Calculated properties

Formula; Symmetry; Method; Remark; Formation energy [eV per atom]; experiment
Nb4CoGa; P4/mcc; DFT (r2SCAN); -; -0.20; -
YZrSn4; F-43m; SOGGA11; -; -0.17; -
Cs₂TlAgBr₆; Fm3̄m; DFT (r2SCAN); -; -1.22; -
FePdNi; Cmcm; PET-OMat-S (machine-learned potential); -; -0.04; -
KOs₂O₆; Fd3̄m; BEEF-vdW; -; -1.18; -
KCuZrTeSe2; Cmcm; r2SCAN+rVV10; -; -1.18; -
CrIn₄; Im3̄m; hybrid DFT (HSE06); -; 0.31; -
fluorite-type mercuric fluoride; -; DFT (r2SCAN); -; -1.61; formation enthalpy = -422.6 kJ/mol (cubic, 298 K)
SnSb2O6; C2/c; DFT (r2SCAN); -; -1.51; -
La5Si3; I4/mcm; MS2; -; -0.58; -
β-Ag₈SnSe₆; -; HSEsol; it relaxed far from the starting structure; -0.23; formation enthalpy = -320 kJ/mol, or -0.221 eV per atom (from the EMF of concentration cells)
CdLa₂N₂; I4/mmm; optB86b-vdW; -; -1.11; -
Sr₄Hf₃TiO₁₂; P1̄; DFT (r2SCAN); -; -3.59; -
FeAuSe₂; Pna2₁; DFT (r2SCAN); -; -0.20; -
Fe3CoNi12; P4/mmm; MACE-MPA-0 (machine-learned potential); -; -0.06; -
NbV₂S₆; P3̄1m; rVV10; -; -1.03; -